| Formula | Symmetry | System | Method | Remark | Result | measured |
|---|---|---|---|---|---|---|
| ZrGeTe4 | Cmc2_1 | - | r2SCAN+rVV10 | - | static dielectric constant ε_0 16.7 | - |
| defect chalcopyrite CdAl2S4 | - | at a pressure of 2 GPa | TASK | - | calculated band-gap energy 4.67 eV | CdAl2S4 (I-4) at ambient pressure: band gap 3.82 eV (single crystal, 295 K, transmittance and reflectance) |
| SrSnGeSe4 | Ama2 | - | r2SCAN+rVV10 | - | formation energy from the elements -0.95 eV atom⁻¹ | - |
| Rb2HfF6 | Cmcm | - | HSE06 hybrid DFT | - | calculated band-gap energy 9.07 eV | - |
| Mg2TiO4 | Cmmm | - | r2SCAN meta-GGA | - | crystal density 3.55 g/cc; energy above the convex hull of competing phases 79 meV per atom; atomization energy per atom 5.87 eV atom⁻¹ | Mg2TiO4 (cubic, Fd-3m): density 3520 kg/m³ |
| KMo2F7 | I4/mmm | - | r2SCAN+U | - | formation energy from the elements -2.77 eV atom⁻¹ | - |
| Be6CN3 | R-3m | - | r2SCAN meta-GGA | - | crystal density 2.58 g/cc; energy above the convex hull of competing phases 199 meV per atom; atomization energy per atom 5.26 eV atom⁻¹; density of states at the Fermi level 0.19 per eV per atom | - |
| fluorite-type AuGa2 | - | at a pressure of 5 GPa | PBE+D3 | - | wavenumber of the lowest-lying optical phonon at the Brillouin zone centre (negative if imaginary) 157.8 cm^-1 | - |
| FeOsAu3Al3 | P4mm | - | r2SCAN meta-GGA | - | crystal density 12.88 g/cc; atomization energy per atom 4.52 eV atom⁻¹; density of states at the Fermi level 0.362 per eV per atom | - |
| K2CuF4 | Cmce | - | r2SCAN meta-GGA | the magnetic order is undecided | maximum atomic magnetic moment μ_max 0.76 μB; μ_0M_s 0.11 T; min(E_non-FM) − E_FM 0.0 meV per magnetic atom | - |
| PdAgSnSb | P3m1 | - | PET-MAD-S 1.6 (machine-learned potential) | - | wavenumber of the lowest-lying optical phonon at the Brillouin zone centre (negative if imaginary) 58.44 cm^-1 | - |
| MoSe2 | P6_3/mmc | - | HSE06+D3 | - | V/N 18.8 Å³ per atom | - |
| zinc in AlN | - | - | VASP (HSE06 on PBE+U geometries) | - | trap energy E_T − E_V 0.9162 eV | - |
| BaLaPS | Pnma | - | r2SCAN+rVV10 | - | V/N 30.8 Å³ per atom | - |
| La3LuSe6 | Pnnm | - | r2SCAN+rVV10 | - | crystal density 6.55 g/cc; energy above the convex hull of competing phases -8 meV per atom; atomization energy per atom 5.66 eV atom⁻¹ | - |
| GeS | P63mc | - | r2SCAN meta-GGA | - | V/N 29.2 Å³ per atom | GeS (Pnma): volume 20.48 Å³/atom (diffraction) |
| ordered Zr0.25Hf0.75N | Pm-3m | - | r2SCAN meta-GGA | - | electron-phonon resistivity at 300 K 15.3 micro-ohm cm | - |
| RuCuAl2 | P4/mmm | - | MACE-MPA-0 (machine-learned potential) | - | wavenumber of the lowest-lying optical phonon at the Brillouin zone centre (negative if imaginary) 119.4 cm^-1 | - |
| AlSe | C2/m | 2D slab, 2 ML | DFT-LDA | - | cleaving energy 0.17 J/m^2 | - |
| B19 AuCd(011) slab | - | - | r2SCAN meta-GGA | - | electron work function 4.40 eV | - |
| Sr6SnPbO2 | Fm-3m | - | MACE-MPA-0 (machine-learned potential) | - | V/N 27.7 Å³ per atom | - |
| Ta2N3 | P-4m2 | V_N (q = 0), N-rich growth conditions | DFT-LDA | - | defect formation enthalpy ΔH_f 2.55 eV | - |
| Sr2CuO2Br | R-3m | - | HSE06 hybrid DFT | - | calculated band-gap energy 4.20 eV | - |
| LaYSc2O6 | R32 | - | DFT (PBE) | - | hole effective mass (harmonic mean over directions) 0.828 m_e | - |